Computed values

Crystal & Symmetry & Case & measured & Method & Remark & Result \\
\hline
TiPbO$_3$ & C2/m, monoclinic & - & - & r2SCAN+rVV10 & - & principal EFG component V$_{zz}$ at the Pb site -20.1 ×10²¹ V/m²; EFG asymmetry parameter η at the Pb site 0.69; principal EFG component V$_{zz}$ at the Ti site -2.35 ×10²¹ V/m²; EFG asymmetry parameter η at the Ti site 0.32; size of the Ti NMR quadrupolar coupling C$_Q$ 14.0 MHz; highest Ti NQR frequency 2.97 MHz \\
Li2CaGeCl6 & C2/c & - & - & r2SCAN + spin-orbit coupling & - & valence-band spin splitting Δ$_v$ 0.00 meV; VB spin-splitting coefficient α 0.00 eV Å; magnitude of the conduction-band spin splitting 0.00 meV; conduction band spin splitting parameter α$_c$ 0.00 eV Å \\
MnGd$_2$N$_3$ & Immm, orthorhombic & - & - & r²SCAN & - & hull distance 0.0 meV/atom; cohesive energy 5.66 eV/atom; volumetric mass density 8.57 g/cm³ \\
AlFe$_5$ & C2/m, monoclinic & - & - & r²SCAN & - & stiffness matrix element C$_{44}$ 115 GPa; stiffness matrix element C$_{55}$ 112 GPa; stiffness matrix element C$_{66}$ 50.1 GPa; stiffness matrix element C$_{15}$ 24.7 GPa; stiffness matrix element C$_{25}$ 27.1 GPa; stiffness matrix element C$_{35}$ -44.9 GPa \\
C$_4$H$_4$Li$_2$O$_6$ & P2$_1$/c, monoclinic & - & volume = 8.86 Å³/atom (120 K, diffraction) & r2SCAN+rVV10 & - & mean atomic volume 8.6 A^3/atom \\
KCmMo$_2$O$_8$ & I-4, tetragonal & - & - & HSE06 & - & calculated energy band gap 4.73 eV \\
1L-WSe$_2$/1L-BiI$_3$ & - & - & - & r2SCAN+rVV10 with HSE06 band edges & - & conduction-band offset (WSe$_2$ minus BiI$_3$) 1.12 eV \\
AlGaCu$_2$O$_4$ & P-3m1, trigonal & substitutional Si impurity at the Al site & - & HSE06 & - & charge-state transition level (+1/0) referenced to the VBM 2.80 eV; charge-state transition level (+1/0) under the CBM 0.09 eV \\
PaRb$_2$F$_7$ & C2/c, monoclinic & conduction electrons & - & HSE06 + spin-orbit coupling & The electrons are so heavy that they may hop rather than move in bands, which the calculation assumes & S at carrier concentration 1e+18 cm⁻³ and T = 600 K -876 μV/K; S at carrier concentration 1e+19 cm⁻³ and T = 600 K -678 μV/K; S at carrier concentration 1e+20 cm⁻³ and T = 600 K -480 μV/K; S at carrier concentration 1e+21 cm⁻³ and T = 600 K -280 μV/K \\
In$_2$Ag$_2$Te$_3$S & C2, monoclinic & (20-1) face, terminated by Ag over S, from the bulk band edges & - & r2SCAN+rVV10 & - & surface electron affinity (EA) 4.83 eV \\
MgCr2S4 & C2/m & temperature: 300, grain: 50 & - & HSE06 & - & Γ$_{4ph}$/Γ$_{total}$ of heat-carrying modes (300 K, BTE, HSE06) 5.3 %; Λ$_{50}$ at room temperature (phonon BTE, HSE06) 29.3 nm; κ$_L$/κ$_L$,bulk for a grain size of 50 nm (HSE06, 300 K) 57.6 % \\
CaBiFe2O6 & R3 & - & - & r2SCAN+U & - & volume magnetization μ$_{0M}$ 0.093 T; Fermi-level spin polarization 49 % \\
SrPd$_2$(111) on top of GaSe(0001) [P6$_3$/mmc] & - & - & - & r2SCAN+rVV10 & this method failed a lab check: work of separation & interface separation energy 0.87 J/m2 \\
YbPrSe$_3$ & Cmcm, orthorhombic & - & - & r2SCAN+rVV10 & - & bulk modulus B$_0$ 65 GPa \\
1L-MgAl$_2$S$_4$/1L-HfSeS & - & - & - & HSE06 with r2SCAN's spin-orbit shift & - & calculated bandgap of HfSeS 1.41 eV; calculated bandgap of MgAl$_2$S$_4$ 3.02 eV \\
TeO3 & Pnma & at 600 K & - & r²SCAN & - & cubic anharmonic force as a percentage of the harmonic force at classical thermal displacements 19; 100 × τ$_{4ph}$⁻¹/τ$_{total}$⁻¹ for heat-carrying modes 5; tunnelling contribution as a percentage of thermal conductivity 3 \\
GaS$_2$ & R3m, rhombohedral & wavelength: 633, thickness: 10 & - & r²SCAN & - & minimum plasma energy over polarizations 0.20 eV; ratio of the two largest principal plasma energies (smaller/larger) 1; energy width ΔE of the transparent range above the lowest plasmon resonance 0.05 eV; power reflection coefficient at 633 nm 19 %; −ε′/ε″ (633 nm) 0.00; lightness in CIE L*a*b* colour space 43 \\
bixbyite In2O3 & Ia-3 & Ge on In's site next to Mg on In's site & - & HSE06 & shallow levels aren't counted & highest stable charge state q$_{max}$ 1 e; most negative thermodynamically stable charge state 0 e \\
PbLiAt$_3$ & P3m1, trigonal & - & - & HSE06 with spin-orbit coupling & - & HSE06 Rashba fraction of the VBM spin texture 100 % \\
Ga$_2$KF$_7$ & Cmmm, orthorhombic & in the unit cell of KSc$_2$F$_7$ & - & r²SCAN & without LO-TO splitting & maximum zone-center phonon frequency (no LO-TO splitting) 512 1/cm \\
CoFeTi$_2$ & Fm-3m, cubic & - & - & r²SCAN & - & stiffness matrix element C$_{11}$ 284 GPa; stiffness matrix element C$_{12}$ 83.2 GPa; stiffness matrix element C$_{44}$ 81.3 GPa \\
PtAuAg2 & R3m & - & - & PBEsol & - & mean atomic volume 16.1 A^3/atom \\
AlZn$_2$AgS$_2$O$_2$ & Fmm2, orthorhombic & - & - & HSE06 & - & calculated energy band gap 1.26 eV \\
AlGa$_4$Fe & I4/mcm, tetragonal & (101) face, terminated by half a plane of Ga$_2$Al over Ga & - & r²SCAN & - & surface relaxation Δz of the outer Al atoms (relative to the slab center, outward positive) -0.10 Å \\
1L-MoSSe (Se side down) in contact with Ti(0001) & - & - & - & r2SCAN+rVV10 & - & unrelaxed separation energy per unit area 1.84 J/m2; out-of-plane spacing between the 2D layer and the electrode 2.32 Å; contact work function 4.64 eV; change in E$_{vac}$ after adding the 2D layer 0.552 eV \\
K2NiF4-type SnBa$_2$O$_4$ & - & -1% strain applied along the [110] axis & - & LDA & - & conduction-band effective mass 0.38 m₀ \\
NbTa$_2$AsO$_{10}$ & Cm, monoclinic & - & - & PBEsol & - & heat of formation -2.40 eV/atom \\
PdAgRbF$_5$ & Imma, orthorhombic & - & - & r²SCAN & - & magnetic moment on the silver atom 0.42 μ_B; magnetic moment on the palladium atom 0.22 μ_B \\
AgPd$_6$Fe & P4/mmm, tetragonal & - & - & r²SCAN & - & mean Bader atomic volume of iron 10.6 Å^3; mean Bader atomic volume of palladium 15.6 Å^3; mean Bader atomic volume of silver 15.1 Å^3 \\
InLaSrO$_4$ & Pca2$_1$, orthorhombic & La antisite on the Sr site, Δμ at the growth limit of lowest defect ΔH$_f$ & - & r2SCAN with HSE06 band edges & - & formation energy at the VBM for charge state +1 -2.62 eV; formation energy at the VBM for charge state -1 5.62 eV \\
H$_2$S & Pbcm, orthorhombic & - & - & r2SCAN+rVV10 & without LO-TO splitting & maximum zone-center phonon frequency (no LO-TO splitting) 2568 1/cm \\
CuCaSb & P-6m2, hexagonal & - & - & r²SCAN & - & reflectivity (450 nm) 51 %; reflectivity (550 nm) 49 %; reflectivity (633 nm) 49 %; reflectivity (650 nm) 48 % \\